Simulation summary

TiPdAu in I4mm, -1.5% biaxial strain in the (110) plane | hybrid DFT (HSE06) | lowest optical phonon at the zone centre (negative if imaginary) 132.2 cm⁻¹
rocksalt LiH | r2SCANh | computed least direct gap 4.21 eV
TaNb$_{6}$Rh in Amm2 | DFT (r2SCAN) | interband ε2 (3 eV) 16 | interband ε2 (5 eV) 17
Ta5Ru6Sb in Immm | DFT (r2SCAN) | bulk modulus 261 GPa
AuSe$_{2}$ in Pma2 | DFT (r2SCAN) | states at Fermi level with spin-orbit coupling 0.04 per eV per atom
La$_{2}$CoIr$_{3}$ in R$\bar{3}$m | hybrid DFT (HSE06) | computed band gap 0.00 eV
La$_{4}$Au$_{3}$Sb$_{8}$ in P$\bar{4}$m2 | r2SCAN+rVV10 | electrons per atom (filled shells, Sb 5s) 1.6 | band centre from the Fermi level (filled shells, Sb 5s) -9.14 eV | electrons per atom (filled shells, Sb 5p) 3.5 | band centre from the Fermi level (filled shells, Sb 5p) -2.50 eV
La4As2TeS in Imma | r2SCAN+rVV10 | colour CIELAB (L*) 58 | colour CIELAB (a*) -8 | colour CIELAB (b*) -3 | colour CIELAB (C*) 9
Sc$_{3}$Ni$_{6}$Al$_{2}$ in Im$\bar{3}$m | DFT (r2SCAN) | resistivity rise at 300 K 0.38 % per K | resistivity at 77 K 6.0 μΩ cm | resistivity of 8nm wire along best of three axes at 300 K 80 μΩ cm | current weighted mean free path at 300 K 5.5 nm | Drude lifetime at 300 K 18 fs | electronic thermal conductivity by Wiedemann Franz at 300 K 14 W/(m K)
KLiMg$_{2}$As$_{2}$ in P4mm | rMGGAC | hole mass (harmonic mean over directions) 0.776 m_e
tetragonal Bi$_{2}$O$_{2}$Se(103)/orthorhombic RbO(001) | r2SCAN+rVV10 with HSE06 band edges | valence offset (film less substrate) -0.65 eV
CH$_{7}$N$_{7}$O$_{4}$ in Pc, -2% biaxial strain in the (001) plane | rVV10 | volume 8.9 Å³ per atom [measured: unstrained CH7N7O4 (Pc): volume = 9.59 Å³/atom (293 K, diffraction)]
Sb$_{3}$AsO$_{4}$F$_{4}$ in P1 | r2SCAN+D3(BJ)-ATM | hole mass (harmonic mean over directions) 1.335 m_e
IrSi on InAlAs2(001) | DFT (r2SCAN) | interface energy 1.31 J/m²
Ba$_{3}$Gd$_{4}$O$_{9}$ in R32, (0001) surface, terminated by Gd over 3 O, from the bulk band edges | DFT (r2SCAN) | surface ionization energy 2.16 eV
cubic SrF$_{2}$(111) on top of SiO$_{2}$(001) [I$\bar{4}$2d] | r2SCAN+rVV10 | shortest distance across 1.62 Å
NiSn$_{2}$F$_{6}$ in P$\bar{3}$ | r2SCAN+U+rVV10 | layer electron affinity 3.32 eV | layer thickness between outermost nuclei 1.76 Å | layer strain when freed 0.3 % | layer spacing in the crystal 4.27 Å | shortest contact between layers 3.07 Å
RbPbVBr6 in C2 | r2SCAN+U+rVV10 shifted to the HSE06 gap | computed onset above band gap 0.02 eV | onset of direct absorption at 10 per μm 2.29 eV | direct absorption at 589 nm 0.00 per μm | efficiency of an ideal solar cell 0.5 μm thick by direct absorption 17.1 %
NiPtCrO$_{6}$ in P$\bar{3}$1c | r2SCAN+U | volume 10.1 Å³ per atom
In8SbAs7 in F-43m | G₀W₀@HSE06 with spin-orbit coupling | inversion energy by G0W0 (negative if inverted) 0.16 eV | margin of the class by G0W0 0.16 eV
hexagonal Ti$_{2}$AlC(0001) contact to antifluorite Be$_{2}$C(111) | r2SCAN+rVV10 with HSE06 band edges (remark: this method failed a lab check: a barrier's change between two metals on one substrate) | electron barrier 1.10 eV | hole barrier 0.81 eV
K$_{3}$MnO$_{4}$ in I$\bar{4}$2m | hybrid DFT (HSE06) | computed least direct gap 3.91 eV
Zn in R$\bar{3}$m | DFT (r2SCAN) | resistivity times mean free path along worst axis 10.8 ×10⁻¹⁶ Ω m²
BaYCuTe$_{3}$ in Cmcm | DFT (r2SCAN) | mean static permittivity 15.4 | mean polar phonon 18 meV | mean phonon 13 meV
AgHg$_{2}$InS$_{4}$ in I$\bar{4}$2m, p-type transport | HSE06+SOC | highest power factor over relaxation time (with a coefficient of at least 100 microvolt per K, 300 K) 13 ×10¹⁰ W/(m K² s)
Co(0001)/1L-ZrS$_{2}$ | r2SCAN+rVV10 with HSE06 band edges (remark: this method failed a lab check: a barrier's change between two contacts, against spectra) | electron barrier 0.400 eV | hole barrier 1.59 eV
BaSr$_{2}$Po$_{3}$ in P$\bar{3}$m1 | r2SCAN+rVV10 | quadrupole coupling size (Sr) 2.26 MHz | highest NQR line (Sr) 0.376 MHz
RhAsSe in P213, electrons | HSE06+SOC | highest power factor over relaxation time (300 K) 28 ×10¹⁰ W/(m K² s) | highest power factor over relaxation time (600 K) 73 ×10¹⁰ W/(m K² s) | highest power factor over relaxation time (900 K) 110 ×10¹⁰ W/(m K² s)
R-3m BaGeF6(01-12) on Ama2 Sr2SnS4(010) | r2SCAN+rVV10 | work of separation 0.51 J/m² | shortest distance across 2.48 Å | interface dipole 0.36 eV
K$_{2}$SrSn$_{4}$ in C2/c | DFT (r2SCAN) | field gradient Vzz (K) 2.41 ×10²¹ V/m² | field gradient's asymmetry (K) 0.64 | quadrupole coupling size (K) 3.52 MHz | highest NQR line (K) 1.87 MHz | field gradient Vzz (Sr) -1.00 ×10²¹ V/m² | field gradient's asymmetry (Sr) 0.56
BaCuGa$_{2}$Si in Imm2 | DFT (r2SCAN) | volume 20.5 Å³ per atom
TaNbPdSe$_{6}$ in Cm, on the lattice of TaNbPdS6 | hybrid DFT (HSE06) | density of states within about 0.2 eV of the Fermi level 0.121 states/eV per atom